crystal, symmetry, case, theory, remark, enthalpy of formation [eV atom⁻¹], measured
ZrPtSSe3, Pm, -, HSE06+D3(BJ), -, -0.98, -
InW3O9, P6mm, -, r²SCAN, -, -2.16, -
YHfTaO6, P312, -, r²SCANh, -, -3.58, -
Zr2GaSe4, P2/m, -, r²SCAN, -, -1.27, -
defect pyrochlore CsTaTeO6, Imma, -, r²SCAN, -, -2.19, -
C16H12K2O6, P2_1/c, -, r²SCAN+rVV10, -, -0.47, -
ordered Hf0.75Zr0.25, Imm2, -, r²SCAN, -, 0.01, -
SnGe4SSe4, R3m, -, vdW-DF3-opt1, doubtful: it includes the strain energy of another functional's geometry, -0.29, -
AgAlGeTe4, I-4, -, r²SCAN+rVV10, -, -0.25, -
MoTe1.767Se0.233, P6_3/mmc, random substitutional alloy, r²SCAN+rVV10, -, -0.35, -
hexagonal La2O2S, P-3m1, -, vdW-DF3-opt2, -, -3.34, "formation enthalpy -1724 kJ/mol (powder, average of compiled experimental values)"
InSnO2, R-3m, -, r²SCAN, -, -1.40, -